{"compound": "kermesite (Sb2OS2)", "space_group": "P-1", "method": "HSE06 hybrid DFT", "calculated Eg [eV]": 1.96}
{"compound": "amorphous 47.4SiO₂·30.5ZnO·16.8TiO₂·5.3Al₂O₃", "method": "r²SCAN+rVV10", "remark": "a learned potential made the glass", "density [g/cm3]": 3.298, "tensile modulus [GPa]": 81.914, "average cation coordination number": 4.276, "average bond distance [Å]": 1.797, "formation energy [eV/atom]": -2.734}
{"compound": "potassium rhodium protactinium sulfide KRhPaS₃", "space_group": "Cmcm", "method": "r2SCAN meta-GGA", "volume [Å³/atom]": 23.1}
{"compound": "ZnSnAsP", "space_group": "I212121", "system": "O on As's site", "method": "r²SCAN with HSE06 band edges", "transition level ε(+1/-1) measured from the VBM [eV]": 0.65, "transition level ε(+1/-1) measured down from the CBM [eV]": 0.49}
{"compound": "Na2ScBO4", "space_group": "I-4", "method": "SevenNet-0 (machine-learned potential)", "frequency of the lowest Γ-point optical mode (negative values denote imaginary frequencies) [cm-1]": 138.1}
{"compound": "Y2Ir4Ga3Ge", "space_group": "P-4m2", "method": "r2SCAN meta-GGA", "abs. cross section per particle volume (small sphere in water, 400–700 nm) [μm²/μm³]": 16, "abs. cross section per particle volume (small sphere in water, 700–1350 nm) [μm²/μm³]": 5.6}
{"compound": "RbAgSrCl4", "space_group": "P21/m", "method": "r²SCAN+rVV10", "Sr-site Vzz [×10²¹ V/m²]": 4.76, "EFG asymmetry (Sr)": 0.81, "magnitude of the Sr quadrupole coupling constant [MHz]": 35.1, "Sr NQR frequency ν_NQR (highest line) [MHz]": 5.52}
{"compound": "Al₇BN₈", "space_group": "Cm", "system": "As substituting for Al (As_Al), Wyckoff site 4b, x = 0.34, y = 0.24, z = 0.17, growth conditions minimizing the defect formation energy", "method": "r²SCAN with HSE06 band edges", "remark": "further charges may be stable", "charge-state +2 formation energy (EF at the VB maximum) [eV]": -2.54, "charge-state +1 formation energy (EF at the VB maximum) [eV]": 0.88, "charge-state 0 formation energy (EF at the VB maximum) [eV]": 3.78, "charge-state -1 formation energy (EF at the VB maximum) [eV]": 8.22, "charge-state -2 formation energy (EF at the VB maximum) [eV]": 12.43}
{"compound": "CsPu(SO₄)₂", "space_group": "P1̄", "method": "r2SCAN meta-GGA", "energy separation to the next valence band of the same spin [eV]": 0.15, "ΔE to VB top of opposite spin [eV]": 2.62}
{"compound": "SmSI-type hafnium nitride chloride", "method": "r²SCAN+rVV10", "bulk modulus B [GPa]": 58}
{"compound": "intermetallic CrFe₈", "space_group": "I4/mmm", "method": "r2SCAN meta-GGA", "shear elastic modulus [GPa]": 84.0, "tensile modulus [GPa]": 215, "Poisson's ratio ν": 0.28, "density [g/cm3]": 7.83, "bulk modulus [GPa]": 163, "universal anisotropic index": 0.56}
{"compound": "Y6MoO12", "space_group": "R-3", "method": "r2SCAN meta-GGA", "me* (∥ ab) [m_0]": 17, "conduction-band effective mass along c [m_0]": 4.5}
{"compound": "RbSrPO₄ (rubidium strontium phosphate)", "space_group": "P2₁/m", "method": "r2SCAN meta-GGA", "ΔHf [eV/atom]": -2.84}
{"compound": "Mn5Ge", "space_group": "P-3m1", "method": "HSE06 hybrid DFT", "frequency of the lowest Γ-point optical mode (negative values denote imaginary frequencies) [cm-1]": 61.47}
{"compound": "intermetallic Zr₃Co₆Ga₂", "space_group": "Im3̄m", "method": "r2SCAN meta-GGA", "zirconium 4d density of states at the Fermi energy per eV per zirconium atom": 0.78, "cobalt 3d density of states at the Fermi energy per eV per cobalt atom": 0.95, "gallium 4s density of states at the Fermi energy per eV per gallium atom": 0.011, "gallium 4p density of states at the Fermi energy per eV per gallium atom": 0.45}
{"compound": "La(SO₄)Cl", "space_group": "P2₁/c", "method": "r2SCAN meta-GGA", "bulk modulus B [GPa]": 54}
{"compound": "α-strontium phosphate", "space_group": "R3̄m", "method": "DFT-LDA", "ΔHf [eV/atom]": -3.27, "measured": "formation enthalpy -4129 kJ/mol (298 K)"}
{"compound": "intermetallic Mn₂FeBe", "space_group": "Imm2", "system": "(001) surface plane", "method": "r2SCAN meta-GGA", "surface energy γ [J/m2]": 2.01}
{"compound": "zircon (ZrSiO₄)", "system": "F–vacancy complex (F_O–V_Si)", "method": "r2SCAN meta-GGA", "remark": "F_O–v_Si can rearrange into a lower defect; the host may rearrange around v_Si(-1); v_Si can rearrange into a lower defect", "binding energy Eb (> 0 is attractive) for F_O⁺¹ + V_Si⁻¹ → (F_O-V_Si)⁰ [eV]": 2.42}
{"compound": "Rb2AuCdO", "space_group": "P21/m", "method": "r²SCAN+rVV10", "density of electronic states at εF [per eV per atom]": 0.20}
{"compound": "intermetallic NbRuMo₂", "space_group": "P4/mmm", "method": "GGA-PBEsol", "frequency of the lowest Γ-point optical mode (negative values denote imaginary frequencies) [cm-1]": -46.10}
{"compound": "K₁₀O₃I₄", "space_group": "I4/mmm", "method": "r²SCAN+rVV10", "energy spacing of the two uppermost valence bands [eV]": 0.00}
{"compound": "orthorhombic dicalcium silicide", "system": "B substituting for Si (B_Si), defect formation energy minimized over growth conditions", "method": "r²SCAN with HSE06 band edges", "formation energy (EF = Eg/2) [eV]": 1.76}
{"compound": "Li₂B₁₂H₁₂", "space_group": "P2₁/c", "method": "r2SCAN meta-GGA", "volume [Å³/atom]": 8.9, "measured": "Li2B12H12 (Pa-3): volume 8.45 Å³/atom (293 K, diffraction)"}